Calculated properties

Within r2SCAN+rVV10, orthorhombic TlPbOF [Pmc2$_1$] is found to have a density of 9.25 g/cm³, an energy above competing phases of 33 meV/atom and a cohesive energy of 3.85 eV/atom.
As measured, CaSe (NaCl structure, Fm-3m) at ambient pressure has a band gap of 3.85 eV (2 K, indirect, X-Gamma). Within GW (G0W0@PBE), rock-salt CaSe [Fm-3m] (at 1 GPa) is found to have a calculated band gap of 3.5 eV.
U5ON4 [P-1] was studied in DFT-r2SCAN, where its energy of formation equals -1.7 eV/atom.
Within the free ion's multiplets, Eu2NBr [P63/mmc] is found to have a free f ion's effective moment at 300 K of 7.9 μB.
Within DFT-PBEsol, the AlIn$_3$P$_3$As-on-AlGa$_3$As$_2$Sb$_2$ stack (AlGa$_3$As$_2$Sb$_2$ strain −0.5%, anion-first sequence) is found to have a size of the barrier's strain of 0.620 %.
Within PBEsol+D3, rhombohedral Ca$_2$AsCl [R-3m] is found to have a bulk modulus of 39 GPa.
rhombohedral Cd$_4$Bi$_5$ [R-3m] was studied in DFT-r2SCAN, where its volume equals 29 Å³/atom.
Within r2SCAN, from the optical spectrum, Y2Al [Pnma] is found to have a plasma energy of the free electrons of 2.32 eV.
Within DFT-r2SCAN, Heusler YMgZn$_2$ is found to have a net moment of 0.0 μB/atom.
NiAs-type SnCu [P6$_3$/mmc] (-1% uniaxial strain along [0001]) was studied in DFT-PBEsol, where its resistivity from phonons at 300 K (in the basal plane) equals 4.972 μΩ cm, its resistivity from phonons at 300 K (along c) equals 6.644 μΩ cm, its electron-phonon coupling constant λ equals 0.322 and its electrons' mean free path at 300 K equals 17.15 nm.
rhombohedral WPo$_3$O$_9$ [R-3] (scheme: MBD-FI, parts: layers) was studied in HSE06 without dispersion (on r2SCAN+rVV10's structures), where its exfoliation energy in HSE06 without a dispersion term equals 20.5 meV/Å².
Within derived from the RPA on formation and cohesion (on PBEsol's orbitals), CrB-type YSi is found to have a heat of formation per weight by the RPA of 1.469 kJ/g.
orthorhombic Cs$_2$AuCl$_6$ [Cmmm] was studied in rev-vdW-DF2, where its volume equals 32 Å³/atom.
hexagonal CaAuAs [P6$_3$/mmc] was studied in DFT-r2SCAN, where its energy of formation equals -1.0 eV/atom.
rorisite (CaFCl) (+3% biaxial strain in the (001) plane, other dimensions held) was studied in DFT-PBEsol, where its energy relative to the unstrained cell equals 11.08 meV/atom and its mean in-plane stress, positive in tension equals 3.675 GPa.
tetragonal Ca$_2$BeCrN$_4$ [I-4] was studied in r2SCAN+rVV10, where its shear modulus equals 44 GPa and its Young's modulus equals 118 GPa.
tetragonal RuCuAl$_2$ [P4/mmm] was studied in DFT-r2SCAN, where its phonon-limited resistivity at 300 K equals 9 μΩ cm.
Within r2SCAN with the coupling to phonons, cubic Ru3ErC [Pm-3m, cubic] is found to have a Sommerfeld coefficient γ in r2SCAN of 5.98 mJ/(mol K²).
ZnSiN2 [I-42d] was studied in DFT-r2SCAN, where its density equals 4.93 g/cm³, its energy above competing phases equals 7 meV/atom and its cohesive energy equals 4.89 eV/atom.
Within r2SCAN+rVV10, VReO6 [Cm] is found to have a density of 5.02 g/cm³, an energy above competing phases of 55 meV/atom and a cohesive energy of 5.72 eV/atom.
An atomically thin sheet of trigonal TlGaSeTe [P-3m1] (1 layer) was studied in r2SCAN+rVV10 (remark: doubtful), where its work function equals 5.0 eV.
Experiment gives NaFeO2 (R-3m) a saturation moment per atom of 1.25 μB (in a saturating field, pulsed-field magnetization to 25 T). Experiment gives NaFeO2 (β, Pna21) an ordered moment of 4.2 μB (for Fe, 290 K). NaFeO2 [I-42d] was studied in r2SCAN+U, where its largest atomic moment equals 3.70 μB, its magnetisation equals 0.00 T and its lead of parallel spins over the best other order equals -281 meV per magnetic atom.
Within rev-vdW-DF2, an atomically thin sheet of molybdomenite (PbSeO$_3$) (2 layers) is found to have a cleavage energy of 0.8 J/m2.
Within SevenNet-0+D3(BJ) (machine-learned potential), an atomically thin sheet of hexagonal BiTeCl [P6$_3$mc] (4 layers) is found to have a cleavage energy of 0.3 J/m2.